First-principles data

Within HSE, YAgZrS$_{4}$ (Imma, orthorhombic) is found to have a V/N of 23.7 Å^3/atom.

2H-WS$_{2}$ (at 3 GPa) was studied in r2SCAN+D3(BJ), where its V/N equals 17.1 Å^3/atom. Experiment gives WS2 (P63/mmc) at ambient pressure a volume of 17.68 Å³/atom (diffraction).

Within r2SCAN+rVV10, C$_{16}$H$_{16}$BrNO$_{4}$ (Cc, monoclinic) is found to have a V/N of 10.1 Å^3/atom.

Within r²SCAN, Zr$_{3}$AlC (Pm$\bar{3}$m, cubic) (-1% biaxial strain in the (001) plane) is found to have a V/N of 18.2 Å^3/atom.